Laboratory data

[experimental] HoP (Fm-3m, 8 atoms per cell, diffraction): conventional cell volume = 177.5 Å³
[experimental] NbAl3 (I4/mmm, Z = 2): conventional cell volume = 127.5 Å³
[experimental] Cs2KMnF6 (tetragonal distorted elpasolite, I4/mmm, 20 atoms per cell): conventional cell volume = 369.7 Å³
[experimental] Ca2MgSi2O7 (åkermanite, P-421m, 24 atoms per cell, powder X-ray diffraction): conventional cell volume = 307.1 Å³